First-principles data

alpha-MgH2 in P42/mnm
functional: WC
volume: 10.0 Å^3/atom
measured: volume 10.27 Å³/atom (diffraction)

BaCu2TiSe4 in Ama2
functional: HSEsol
volume: 24.7 Å^3/atom

MgCdFe₄O₈ in F4̄3m
functional: r2SCAN+U
volume: 11.4 Å^3/atom

rock-salt calcium telluride
functional: LDA
volume: 30.1 Å^3/atom
measured: volume 31.93 Å³/atom (diffraction)

Ag (silver) in Fm3̄m
functional: PBE
volume: 17.9 Å^3/atom
measured: volume 17.06 Å³/atom (diffraction)

Sn in P63/mmc
functional: PET-OMAD-S (machine-learned potential)
volume: 34.8 Å^3/atom
measured: Sn (I41/amd): volume 27.06 Å³/atom (298 K, diffraction)

Lu₃Ir₇B₂ in R3̄m, nonmagnetic calculation
functional: PBE
volume: 15.6 Å^3/atom

NaAl(CO₃)₂ in R3̄
functional: r²SCAN
volume: 9.7 Å^3/atom

Nb2VO6 in P42/mnm
functional: r2SCAN+rVV10
volume: 11.3 Å^3/atom

Li₄Ag₂In in Cmmm
functional: PBEsol
volume: 18.6 Å^3/atom

NaNbSe2 in P63/mmc
functional: r2SCAN+rVV10
volume: 20.1 Å^3/atom
measured: volume 20.10 Å³/atom (diffraction)

MnVO(AsO₄) in C2/c
functional: r²SCAN
volume: 12.1 Å^3/atom

CsMn(OH)₄ in P1̄
functional: r2SCAN+rVV10
volume: 11.3 Å^3/atom

GaAlBP3 in P3m1
functional: PBEsol
volume: 17.3 Å^3/atom

RaMnO(BO₃) in P2₁/m
functional: r2SCAN+U+rVV10
volume: 13.8 Å^3/atom

hcp Tc in P63/mmc
functional: WC
volume: 14.1 Å^3/atom
measured: volume 14.30 Å³/atom (diffraction)

rock-salt titanium carbide in Fm3̄m, at p = 6 GPa
functional: MACE-MPA-0 (machine-learned potential)
volume: 10.0 Å^3/atom
measured: TiC (Fm-3m) at ambient pressure: volume 10.13 Å³/atom (diffraction)

B2 ruthenium aluminide in Pm3̄m
functional: PBEsol
volume: 13.2 Å^3/atom
measured: volume 13.39 Å³/atom (diffraction)

InAl₂AsSb₂ in I4̄m2
functional: PW91
volume: 29.4 Å^3/atom

L12 PdCu₃
functional: PBEsol
volume: 12.2 Å^3/atom
measured: volume 12.56 Å³/atom (diffraction)

B20 cobalt monosilicide in P2₁3, at p = 3 GPa
functional: PBEsol
volume: 10.4 Å^3/atom

shandite Rh3Sn2S2 in R-3m
functional: r²SCAN
volume: 17.8 Å^3/atom

YScInN₃ in P3m1
functional: PBEsol
volume: 12.6 Å^3/atom

rock-salt lithium bromide
functional: PBEsol
volume: 19.8 Å^3/atom
measured: volume 20.81 Å³/atom (diffraction)

RbKFe4O7 in P63mc
functional: r²SCAN
volume: 15.1 Å^3/atom

NaGaS₂ in I4̄2d
functional: r²SCAN
volume: 22.8 Å^3/atom

hexagonal La2O2S in P-3m1
functional: r2SCAN+rVV10
volume: 19.7 Å^3/atom
measured: volume 19.70 Å³/atom (diffraction)

Ca2P in R-3m
functional: r2SCAN+rVV10
volume: 34.6 Å^3/atom

PbZrF6 in Cmme
functional: r²SCAN
volume: 14.1 Å^3/atom

Ag₂IBr in R3̄m
functional: r2SCAN+rVV10
volume: 25.8 Å^3/atom

Ga7AlP3As5 in Cm, -3% uniaxial strain along [001]
functional: PET-OMAD-S (machine-learned potential)
volume: 21.4 Å^3/atom

B2 ScRu in Pm3̄m
functional: PBE
volume: 16.5 Å^3/atom
measured: volume 16.43 Å³/atom (diffraction)